First-principles data

With a hybrid's calculation of manganese's light (HSE06 ΔSCF on r2SCAN+U's structure, scaled to measurement), we obtain for tetragonal Rb4Ca3F10 (space group I4/mmm, tetragonal) a photon energy of Mn(II) emission of 2.238 eV.
With a hybrid's calculation of manganese's light (HSE06 ΔSCF on r2SCAN+U's structure, scaled to measurement), we obtain for tetragonal AgMgPS4 (space group I-4, tetragonal) a photon energy of Mn(II) emission of 1.68 eV.